* Ir3Rh3Ta2 (Pmmm): r2SCAN meta-GGA EFG Vzz (Ta) 2.42 ×10²¹ V/m², quadrupole asymmetry parameter for tantalum 1, Ta NQCC (absolute value) 185 MHz, highest Ta NQR frequency 35.5 MHz
* Zr6O2N (Pnnm): r2SCAN meta-GGA C44 103 GPa, C55 93.3 GPa, C66 102 GPa
* CdBeS2 (P-4m2), at 600 K: r2SCAN meta-GGA lattice thermal conductivity 5.8 W/m·K, lattice thermal conductivity κl in the absence of isotopic disorder 5.9 W/m·K, lattice thermal conductivity at a grain size of 100 nm 3.8 W/m·K, phonon thermal diffusivity 2.9 mm²/s, heat capacity at constant volume (Cv) 2.05 MJ/(m³ K), anharmonic phonon linewidth as a percentage of phonon frequency (weighted by heat capacity) 3.0
* Sc4Ag3Al (P4/mmm): r2SCAN meta-GGA EFG Vzz (Al) -0.70 ×10²¹ V/m², quadrupole asymmetry parameter for aluminum 0.00, Al NQCC (absolute value) 2.47 MHz, highest Al NQR frequency 0.742 MHz
* MnBiSrSbO6 (Pc): r²SCAN+U EFG Vzz (Sb) -5.57 ×10²¹ V/m², quadrupole asymmetry parameter for antimony 0.34, Sb NQCC (absolute value) 73.2 MHz, highest Sb NQR frequency 21.5 MHz
* two-layer Al2Si4O11: r²SCAN+rVV10 separation energy per unit area 0.237 J/m², shear stiffness per unit area 24.4 GPa/nm, van der Waals gap (nucleus to nucleus) 2.42 Å
* C6H2O2N2Cl2 (P-1): r²SCAN+rVV10 C 2p orbital occupancy per atom 2.4, occupied C 2p band center relative to the valence band maximum -5.38 eV, H 1s orbital occupancy per atom 0.6, occupied H 1s band center relative to the valence band maximum -5.83 eV, O 2p orbital occupancy per atom 3.9, occupied O 2p band center relative to the valence band maximum -4.98 eV
* ZnBa2Sb2 (Ibam): r²SCAN+rVV10 hull distance 0.0 meV/atom, E_coh per atom 3.42 eV/atom, ρ_calc 5.46 g cm⁻³, formation energy per atom including spin-orbit coupling -1.076 eV/atom
* Ba2AgSb (R3m): r2SCAN meta-GGA mean atomic volume 44.5 A^3/atom
* Al2BaTe4 (P4/nbm): G₀W₀@r²SCAN (with r²SCAN's spin-orbit coupling added) calculated lowest direct energy gap at the G0W0 level including spin–orbit interaction 2.63 eV, calculated difference between the direct and fundamental band gaps (G0W0+SOC) 0.00 eV
* GaPd2SrSb (P4/nmm): r2SCAN meta-GGA mean atomic volume 21.6 A^3/atom
* Al2Mg2CaN4 (Cm): GW (G₀W₀@r²SCAN) calculated band gap Eg 3.93 eV
* V3Tl2KF12 (R-3m): r²SCAN+U shifted to the HSE06 gap long-wavelength index of refraction 1.60, ε∞ 2.57, index of refraction n for 589 nm light 1.62, birefringence Δn at long wavelengths 0.057, optical birefringence at 589 nm 0.057, reciprocal dispersive power 40
* Co2CaB2N (I4/mmm): WC calculated band gap Eg 0.00 eV
* AlZr2Si3 (Amm2): r2SCAN meta-GGA C44 102 GPa, C55 98.6 GPa, C66 139 GPa
* LaLuK2F8 (P4/mmm), 1 + 1 superlattice: SevenNet-l3i5 (machine-learned potential) elastic constant C44 19.96 GPa, Hill-averaged Poisson ratio 0.289, speed of sound (longitudinal, polycrystalline) 4.625 km/s, polycrystalline shear wave velocity 2.519 km/s, Debye temperature from elastic wave velocities 330.1 K
* Al2Gd2SrO7 (I4/mmm): r²SCAN and HSE06 ε(0) 21.4
* B2 NiSi (Pm-3m): r2SCAN meta-GGA mean atomic volume 11.0 A^3/atom; vs experimental value: NiSi (Pnma): volume 12.09 Å³/atom (diffraction)
* C18H15AgN4O4 (P-1): HSE06 hybrid DFT calculated band gap Eg 4.26 eV
* cubic BeSe(110)/orthorhombic Bi2SiO5(100) junction: r²SCAN+rVV10 shortest interatomic distance across the interface 1.53 Å
* D019 Co3Ti: r²SCAN+SOC local orbital moment on Co for spin quantisation along the c axis 0.056 μB, cobalt orbital moment m_orb for S ∥ a 0.083 μB
* Ca3MoO6 (C2/m): r2SCAN meta-GGA hull distance 44 meV/atom, E_coh per atom 5.79 eV/atom, ρ_calc 3.98 g cm⁻³
* Si-Zr-Al-O glass (cation ratio Si:Zr:Al = 76:15:9): r²SCAN+rVV10 (remark: a learned potential made the glass; the cells have voids; this method failed its lab check; its conductivities tend to be low) AF thermal conductivity at 600 K 0.943 W/m·K
* Rh3Cu (I4/mmm): HISS lowest zone-centre optic mode frequency (negative when imaginary) 174.3 cm-1